DFT results

Calculations on Pt$_{9}$Ca$_{2}$B$_{6}$ [P6/mmm] with DFT-r2SCAN yield an average volume per atom of 15.0 Å³ per atom.
With DFT-r2SCAN, we obtain for wurtz-stannite CdLi$_{2}$GeO$_{4}$ an average volume per atom of 11.6 Å³ per atom. In the lab, it shows a volume of 11.65 Å³/atom (diffraction).
With PBEsol with the coupling to phonons, we obtain for SnPbTlTe$_{3}$ [P3m1] a linear specific heat coefficient of 17.58 mJ/(mol K²).
Calculations on Sn$_{3}$NiZr$_{5}$ [P6$_{3}$/mcm] with DFT-r2SCAN yield a crystal density of 7.64 g/cm^3, an energy relative to competing phases of 27 meV atom⁻¹, a cohesion energy of 5.38 eV/atom and a DOS at E$_{F}$ of 0.89 per eV per atom.
With DFT-PBE, we obtain for Ir$_{3}$NiLa$_{2}$ [R$\bar{3}$m] an average volume per atom of 18.6 Å³ per atom.
With DFT-r2SCAN, we obtain for MoTiN [I$\bar{4}$m2] an average volume per atom of 11.9 Å³ per atom.
With DFT (LDA), we obtain for Th$_{3}$C$_{2}$As [P$\bar{3}$m1] (compare: mixture) a LDA equilibrium volume of 20.82 Å³ per atom and a formation energy in the local density approximation of -0.626 eV/atom.
With r2SCAN+rVV10, we obtain for RbAt [Fm$\bar{3}$m] a pressure derivative of the average refractive index (dn/dP) of 42.98 10⁻³ per GPa, a stress-optical constant C$_{max}$ of 14.68 per TPa and a max. AOFM for longitudinal acoustic waves of 43 10⁻¹⁵ s³/kg.